DFT results

compound  space group  system  lab value  functional  remark  result
rock-salt cesium hydride  -  -  band gap = 4.4 eV (at zero pressure)  LDA  -  computed Eg 1.60 eV
Li1 Nd1 O6 Ti2  Pmc2_1  -  -  r²SCAN  -  electronic contribution to the dielectric constant 5.16; lowest optical phonon frequency ω_opt(Γ) 124 cm^-1; highest Γ-point phonon frequency including LO–TO splitting 872 cm^-1; mean polar phonon frequency 216 cm^-1
zinc-blende ZnO  -  (111) plane strained biaxially by +2%  unstrained ZnO (wurtzite, P63mc): electron mobility = 200 cm²/(V s) (bulk)  PBEsol on HSE06 bands+SOC  -  electron mobility (directional average, 300 K) 339.1 cm² V⁻¹ s⁻¹; electron mobility (strain-plane average, 300 K) 354.2 cm² V⁻¹ s⁻¹; out-of-plane electron mobility at 300 K under in-plane strain 308.9 cm² V⁻¹ s⁻¹
tin monophosphide  P-3  -  -  r²SCAN  -  net spin moment 0.00 μB/atom
YPt2In7  I4/mmm  -  -  r²SCAN, from the optical spectrum  -  Drude plasma frequency 5.27 eV
Mg1 Sc1 Si1  P-62m  -  -  r²SCAN  -  V/N 19.1 Å3/atom
tin(IV) fluoride  I4/mmm  nanosheet, layer count 1  -  PET-MAD-S 1.6+D3(BJ) (machine-learned potential)  -  cleaving energy 0.49 J/m²
delafossite ScCuO2  R-3m  -  -  r²SCAN  doubtful: it includes the strain energy of another functional's geometry  formation energy -2.62 eV atom⁻¹
Ba1 Mg3 N4 Si1  I4_1/a  -  -  r²SCAN  -  V/N 13.0 Å3/atom
Sr2Nb5O9  P4/mmm  -  -  r²SCAN+rVV10  -  crystal density 6.32 g/cm3; energy relative to the most stable decomposition products 12 meV/atom; cohesion energy 6.81 eV atom⁻¹; DOS(EF) 0.14 per eV per atom
RaIn2Ga2  I4/mmm  -  -  r²SCAN  -  formation energy -0.44 eV atom⁻¹
scandium monosulfide  P-6m2  -  -  r²SCAN  -  maximum atomic magnetic moment μ_max 0.43 μ_B; spontaneous magnetization 0.28 T; absolute DOS spin polarization at EF 14 %; min(E_non-FM) − EFM 41 meV per magnetic atom
Cs1 In1 O2  Pna2_1  temperature: 300  -  Boltzmann equation in PET-MAD, on a structure that the potential relaxed and DFT didn't  -  mean ratio of phonon linewidth to phonon frequency at 300 K from the Boltzmann equation with MLIP force constants 11.2 %
Ag1 Cu2  P-3m1  (11-20) surface, 4.0 Å thick film  -  PBEsol  -  electronic DOS in a window of about ±0.2 eV centered on the Fermi energy 0.394 states/eV per atom
Hg5P2Cl4  I-4  -  -  r²SCAN+rVV10  -  V/N 29.3 Å3/atom
In2 Sc1 Ti1  P4/mmm  -  -  r²SCAN  -  formation energy -0.40 eV atom⁻¹
Ba1 Hg1 Se2  Pmc2_1  -  band gap = 1.56 eV (optical diffuse reflectance spectroscopy)  HSEsol  -  computed Eg (direct) 1.59 eV; computed band gap in the presence of spin-orbit coupling 1.44 eV; crystal density 6.76 g/cm3; energy relative to the most stable decomposition products -8 meV/atom
EuLuCuTe3  Cmcm  -  -  r²SCAN+rVV10  -  V/N 27.9 Å3/atom
Cu1 Li3 Mn4 O12  Imm2  -  -  r²SCAN  -  V/N 9.1 Å3/atom
N5 Nb4  I4/m  -  a = 6.873, c = 4.298 Å (diffraction)  PBE  -  unit-cell edge length a 6.878 angstrom; c-axis length 4.283 angstrom; crystal density 7.240 g/cm3; nearest-neighbor distance averaged over all atoms 2.112 angstrom; minimum interatomic distance 2.083 angstrom
Hg4SeS3  Pm  -  -  r²SCAN+D4  -  net spin moment 0.00 μB/atom
TiNi2Ga2  I4/mmm  -  -  PBE  -  net spin moment 0.00 μB/atom
ordered Zr0.75Ti0.25N  Cmmm  -  -  PBE  -  electronic DOS in a window of about ±0.2 eV centered on the Fermi energy 0.407 states/eV per atom
Si3 Tc5  Pbam  -  Si3 Tc5 (phase not stated): density = 8.968 g/cm³ (X-ray)  r²SCAN  -  crystal density 8.96 g/cm3; cohesion energy 5.93 eV atom⁻¹; DOS(EF) 0.89 per eV per atom
AgNiF3  Cmcm  -  -  r²SCAN+U  -  net spin moment 0.00 μB/atom
AgAlGeSe4  I-4  -  -  r²SCAN  -  εs 8.9
Nb1 Rh1  P4/mmm  -  -  r²SCAN  -  formation energy -0.45 eV atom⁻¹
dicesium disulfide  P6_3/mmc  -  Cs2S2 (Immm): density = 3.83 g/cm³  r²SCAN+rVV10  -  crystal density 3.88 g/cm3; cohesion energy 3.08 eV atom⁻¹
Hf1 Nb1 Si4 Ti2  Pmmm  at 5 gigapascals  -  PBEsol  -  V/N 14.8 Å3/atom
Hf1 N3 Ti2  I4/mmm  -  -  r²SCAN  -  C33 540.3 GPa; C44 149.7 GPa; ħω_p (directional average) 6.662 eV; in-plane Drude plasma frequency 7.785 eV; intraband plasma frequency ωp (E ∥ c) 3.458 eV; orientation-averaged ρλ product 8.049 10⁻¹⁶ Ω m²
γ-molybdenum monocarbide  -  -  -  PBE  -  ρλ figure of merit for basal-plane transport 15.56 10⁻¹⁶ Ω m²; ρ0λ along c 18.96 10⁻¹⁶ Ω m²
WC-type tantalum nitride  -  -  bulk modulus = 351 GPa (powder, in situ high-pressure X-ray diffraction)  PBE  -  bulk modulus K 340 GPa